According to r2SCAN0+SOC, Pb4CdSTe4 (space group R-3m) (+3% uniaxial strain along [1-100]) has a V/N of 31.6 Å3/atom.
According to LDA, MgCuP (space group P4/nmm) has a V/N of 14.3 Å3/atom.
According to r2SCAN+U, TlScPuBr6 (space group P-31c) has a V/N of 36.7 Å3/atom.
At the PET-OMat-S (machine-learned potential) level, Ga2AlBSb4 (space group P3m1) shows a V/N of 27.1 Å3/atom.
According to r2SCAN+rVV10, Tl4AtCl3 (space group Cmmm) has a V/N of 35.1 Å3/atom.
According to BEEF-vdW, rock-salt YN (space group Fm-3m) (-1% biaxial strain in the (111) plane) has a V/N of 14.6 Å3/atom. Experimentally, unstrained YN (Fm-3m) has a volume of 14.50 Å³/atom (diffraction).
At the r2SCAN level, Ba3Mo2O9 (space group R-3c) shows a V/N of 14.7 Å3/atom.
According to SevenNet-l3i5 (machine-learned potential), LiLaAu2Zn2 (space group C2/m) has a V/N of 20.4 Å3/atom.
At the HSE06 level, Ru7Co (space group Fm-3m) shows a V/N of 12.9 Å3/atom.
According to r2SCAN+rVV10, AgBi7Ge8Te20 (space group P1) has a V/N of 30.5 Å3/atom.
According to revTPSS, MoAl (space group Cmcm) has a V/N of 15.0 Å3/atom.
At the revTPSS level, La2Rh3Ga (space group R-3m) shows a V/N of 18.6 Å3/atom.
At the optB86b-vdW level, LaAuPbO (space group P4/nmm) shows a V/N of 26.7 Å3/atom.
According to PBEsol, Ag2GaAlO4 (space group P-6m2) has a V/N of 11.4 Å3/atom.
At the r2SCAN+rVV10 level, ErZrSbO5 (space group C2221) (without spin polarization) shows a V/N of 13.6 Å3/atom.
At the r2SCAN+U level, Ba2VO(PO4)2 (space group C2/c) shows a V/N of 15.3 Å3/atom. In the lab, Ba2VO(PO4)2 (C2) shows a volume of 15.30 Å³/atom (diffraction).
According to MS-PBEl, LaIr (space group R-3m) has a V/N of 30.7 Å3/atom.
According to HSE06, TiPd7 (space group Fm-3m) ((001) plane strained biaxially by +3%) has a V/N of 15.1 Å3/atom.
According to r2SCAN, Sr2Bi2O2S3 (space group C2/m) has a V/N of 22.9 Å3/atom.
According to HSE06, TiSiGe (space group Amm2) has a V/N of 14.9 Å3/atom.
At the PBEsol level, GaB2P3 (space group Imm2) shows a V/N of 14.0 Å3/atom.
At the spline MEAM (force field) level, beta-tungsten ((001) plane strained biaxially by +0.75%) shows a V/N of 16.1 Å3/atom. As measured, unstrained W (Pm-3n) has a volume of 16.42 Å³/atom (diffraction).
At the r2SCAN level, Zn2AlPTe2 (space group Cmc21) shows a V/N of 25.6 Å3/atom.
At the r2SCAN+rVV10 level, LaAg2Si2 (space group Fmmm) shows a V/N of 19.5 Å3/atom. Measurements on LaAg2Si2 (I4/mmm) find a volume of 19.63 Å³/atom (diffraction).
According to HSEsol, Mg7Be15In2Te24 (space group P1) has a V/N of 26.0 Å3/atom.
At the r2SCAN level, Y3AlSe6 (space group Cmc21) shows a V/N of 26.1 Å3/atom.
At the optB88-vdW level, SO3 (space group P21/c) shows a V/N of 12.9 Å3/atom. Experiment gives SO3 (P21/c) a volume of 13.78 Å³/atom (diffraction).
At the r2SCAN+rVV10 level, C22H38F6MnN8O4P (space group P-1) shows a V/N of 8.7 Å3/atom.
At the rVV10 level, C6H12N4O8Ge (space group P-1) (remark: doubtful) shows a V/N of 10.0 Å3/atom.
According to r2SCAN, InAlBP3 (space group Cm) (uniaxial [010] strain of +2.4%) has a V/N of 18.9 Å3/atom.
According to PBEsol, sulfur dioxide (SO2) (space group Ima2) has a V/N of 22.2 Å3/atom. Experiment gives SO2 (Aea2) a volume of 18.45 Å³/atom (143 K, diffraction).
According to r2SCAN+rVV10, RbPH (space group P1) has a V/N of 27.7 Å3/atom.